Crystal & Symmetry & Case & Theory & Bulk modulus [GPa] & experimental value \\
\hline
Zr2BAs & R-3m & - & r2SCAN & 144 & - \\
Y-Pt-Bi compound YPtBi & F-43m & - & PET-OMAD-S (machine-learned potential) & 91 & - \\
rock salt SrO & Fm-3m & under 3 GPa pressure & PET-OMAD-S (machine-learned potential) & 99 & SrO (Fm-3m) at ambient pressure: bulk modulus = 88 GPa (ultrasonic pulse-echo) \\
B1 BaS & - & biaxially strained by -1% in the (001) plane & PBEsol & 50 & BaS (Fm-3m): bulk modulus = 55.1 GPa (powder, isothermal, pressure derivative assumed 5.5, static compression) \\
AuCuSn2 & P-3m1 & - & r2SCAN & 90 & - \\
CaRu2P2 & I4/mmm & - & PBEsol & 126 & - \\
body-centered cubic Nb & - & - & PBEsol & 183 & bulk modulus = 171 GPa (isothermal, K' fixed at ultrasonic value, high-pressure X-ray diffraction) \\
cubic Hf3N4 & I-43d & - & r2SCAN & 216 & bulk modulus = 250 GPa (cubic Th3P4 type, approximate, preliminary, pressure derivative fixed at 4) \\
W-Ir-Ag compound W2IrAg & Pmm2 & - & r2SCAN & 285 & - \\
sodium phosphide (Na3P) & Fm-3m & - & r²SCAN+rVV10 & 31 & Na3P (hexagonal Na3As-type, P63/mmc): bulk modulus = 26.5 GPa (powder, 300 K, XRD pressure-volume data) \\
Nb-Ta compound NbTa & Pm-3m & - & r2SCAN & 189 & - \\
RuGdPH & P4/nmm & - & r2SCAN & 115 & - \\